DFT results

Within DFT (PBEsol), SrHf5 (space group P2/m) (+2.25% uniaxial strain along [010], other dimensions held) is found to have a theoretical band gap Eg of 0.0 eV. Al3PSb2 (space group I-4m2) was studied in GW (G₀W₀@PBEsol), where its theoretical band gap Eg equals 1.4 eV. Within HSE06@PBE, the (001) face of BiPO4 (space group Cmcm) (3.6 Å thick film) is found to have a theoretical band gap Eg of 4.6 eV. Measurements on bulk BiPO4 (P21/c) find a band gap of 4.49 eV (powder, diffuse reflectance). Ca2CuZn2Sb3 (space group P-3m1) was studied in hybrid DFT (HSE06), where its theoretical band gap Eg equals 0.1 eV.